Reported measurements

As measured, NaClO3 (P213, Z = 4, diffraction) is found to have a volume of the unit cell of 284 Å³.
Fe3Ge (DO19 (Ni3Sn type), P63/mmc, Z = 2, powder, X-ray diffraction) was studied experimentally, and its volume of the unit cell equals 98 Å³.
Ba2CoGe2O7 (P-421m, 24 atoms per cell, 300 K, diffraction) was studied experimentally, and its volume of the unit cell equals 392 Å³.
As measured, NaBiO3 (R-3, hexagonal axes, Z = 6, diffraction) is found to have a volume of the unit cell of 429 Å³.
Rb2B2Se7 (C2/c, 44 atoms per cell, diffraction) was studied experimentally, and its volume of the unit cell equals 1220 Å³.
C4H12CdI2N4O4 (Fdd2, 216 atoms per cell, crystal structure refinement) was studied experimentally, and its volume of the unit cell equals 2810 Å³.
K4Sn9 (P21/c, Z = 4, 293 K, diffraction) was studied experimentally, and its volume of the unit cell equals 1950 Å³.
TbPdTl (Fe2P type, P-62m, 9 atoms per cell) was studied experimentally, and its volume of the unit cell equals 196 Å³.